DFT results

formula & space group & case & method & remark & result & experiment \\
\hline
C12H10CdN2O8 & P2/c & - & r2SCAN+rVV10 & - & dNN(Cd–O) 2.26 Å & - \\
Pb4Se3S & P4/mmm & - & r2SCAN+rVV10 & - & K0 56 GPa & - \\
silicon disulfide & #14 & antisite S on the Si sublattice, growth conditions giving the lowest defect formation energy & r2SCAN+rVV10 with HSE06 band edges & - & formation energy (charge +2, Fermi level at VBM) 0.14 eV; formation energy (charge +1, Fermi level at VBM) 0.91 eV; formation energy (charge 0, Fermi level at VBM) 2.07 eV; formation energy (charge -1, Fermi level at VBM) 4.62 eV; formation energy (charge -2, Fermi level at VBM) 7.30 eV & - \\
VNbP2 & #26 & at the lattice parameters of VWP2 & DFT-r2SCAN & - & density of states within about 0.2 eV of the Fermi energy 0.396 states/eV per atom & - \\
omeiite (OsAs2) & - & - & r2SCAN+rVV10 & - & a 5.410 Å; cell parameter along the b axis 6.193 Å; cell parameter along the c axis 3.028 Å & a = 5.406, b = 6.175, c = 2.994 Å (298 K, diffraction, on the paper's own axes) \\
YPd2Al5 & #71 & - & DFT-r2SCAN & - & absorptive part ε2 of the interband dielectric function averaged from 800 to 2500 nm 29 & - \\
NiRh6Ir & #12 & - & DFT-r2SCAN & - & D(EF) with spin-orbit interaction 1.17 per eV per atom; E_coh (SOC) 5.31 eV per atom & - \\
antifluorite Mg2Ge & Fm-3m & Ge vacancy, in the growth that favours it most & r2SCAN with HSE06 band edges & further charges may be stable & formation energy ΔEf with the Fermi level at the center of the bandgap 2.01 eV & - \\
(10-4)-oriented Sc6Se2S surface & #14 & - & DFT-r2SCAN & - & work function Φ 3.3 eV & - \\
Ba2NiPtO6 & #164 & - & r2SCAN+U & - & static relative permittivity 33 & - \\
Ba3(BO3)Br3 & #2 & - & r2SCAN+rVV10 & - & average volume per atom 24 Å³/atom & - \\
Sc3HfZr2Ni6 & #12 & - & vdW-DF-cx & - & density of states within about 0.4 eV of the Fermi energy 0.887 states/eV per atom & - \\